{"compound": "Bi2O2Se", "space_group": "I4/mmm", "method": "r2SCAN meta-GGA", "mean atomic volume [Å^3/atom]": 19, "experiment": "volume = 18.49 Å³/atom (diffraction)"}
{"compound": "La2PoO2", "space_group": "I4/mmm, #139", "method": "r2SCAN meta-GGA", "mean atomic volume [Å^3/atom]": 23}
{"compound": "MgCdS2", "space_group": "P3m1, #156", "method": "PET-MAD-S 1.6+D3(BJ) (machine-learned potential)", "mean atomic volume [Å^3/atom]": 24}
{"compound": "hexagonal Li3P", "space_group": "P63/mmc", "method": "r2SCAN meta-GGA", "mean atomic volume [Å^3/atom]": 15, "experiment": "volume = 14.63 Å³/atom (167 K, diffraction)"}
{"compound": "RbAgF6", "space_group": "R-3", "method": "r2SCAN meta-GGA", "mean atomic volume [Å^3/atom]": 16}
{"compound": "MnSn2", "space_group": "I4/mcm, #140", "method": "DFT (PBE)", "mean atomic volume [Å^3/atom]": 20, "experiment": "volume = 20.13 Å³/atom (diffraction)"}
{"compound": "epsilon-ZrH2", "space_group": "I4/mmm", "method": "r2SCAN meta-GGA", "mean atomic volume [Å^3/atom]": 9, "experiment": "volume = 9.25 Å³/atom (diffraction)"}
{"compound": "ZnSe", "space_group": "P6_3/mmc, #194", "method": "PW91", "mean atomic volume [Å^3/atom]": 19, "experiment": "ZnSe (F-43m): volume = 22.76 Å³/atom (diffraction)"}
{"compound": "LuCu2RhS4", "space_group": "Pmc2_1, #26", "method": "r2SCAN meta-GGA", "mean atomic volume [Å^3/atom]": 18}
{"compound": "CsLaHf2S6", "space_group": "C2/m", "method": "r2SCAN meta-GGA", "mean atomic volume [Å^3/atom]": 33}
{"compound": "rock-salt SrSe", "space_group": "Fm-3m", "system": "at 4 GPa", "method": "DFT (PBE)", "mean atomic volume [Å^3/atom]": 29, "experiment": "SrSe (Fm-3m) at ambient pressure: volume = 30.23 Å³/atom (diffraction)"}
{"compound": "CaLa3C6", "space_group": "R3c, #161", "method": "r2SCAN meta-GGA", "mean atomic volume [Å^3/atom]": 17}
{"compound": "YAl(BO3)2", "space_group": "R-3", "method": "DFT-LDA", "mean atomic volume [Å^3/atom]": 9}
{"compound": "Ca6La6O3(BO3)8", "space_group": "P-62m, #189", "method": "r2SCAN meta-GGA", "mean atomic volume [Å^3/atom]": 12}
{"compound": "InAl2P2As", "space_group": "I-4m2, #119", "system": "(001) in-plane biaxial strain of -3%", "method": "GFN1-xTB (tight binding)", "mean atomic volume [Å^3/atom]": 22}
{"compound": "Cr3Sn", "space_group": "Pm-3n", "method": "PET-OMAD-S (machine-learned potential)", "mean atomic volume [Å^3/atom]": 13}
{"compound": "SnP3", "space_group": "R-3m", "method": "DFT-LDA", "mean atomic volume [Å^3/atom]": 20, "experiment": "volume = 20.65 Å³/atom (diffraction)"}
{"compound": "LaRe2Si2", "space_group": "Imma", "method": "r2SCAN meta-GGA", "mean atomic volume [Å^3/atom]": 19, "experiment": "volume = 18.08 Å³/atom (diffraction)"}
{"compound": "Cs3Cr2H3F6", "space_group": "R3m, #160", "method": "r2SCAN+rVV10", "mean atomic volume [Å^3/atom]": 18}
{"compound": "hcp Y", "space_group": "P63/mmc", "system": "at 3 GPa", "method": "MEAM (force field)", "mean atomic volume [Å^3/atom]": 31, "experiment": "Y (P63/mmc) at ambient pressure: volume = 33.01 Å³/atom (diffraction)"}
{"compound": "LiCaSb", "space_group": "P6_3/mmc, #194", "method": "r2SCAN meta-GGA", "mean atomic volume [Å^3/atom]": 25}
{"compound": "Fe2CrO4", "space_group": "Imma", "method": "r2SCAN+U", "mean atomic volume [Å^3/atom]": 11}
{"compound": "ICl3", "space_group": "P-1, #2", "method": "r2SCAN+rVV10", "mean atomic volume [Å^3/atom]": 29, "experiment": "volume = 29.24 Å³/atom (123 K, diffraction)"}
{"compound": "Sn4SCl6", "space_group": "Imm2, #44", "method": "HSEsol", "mean atomic volume [Å^3/atom]": 26}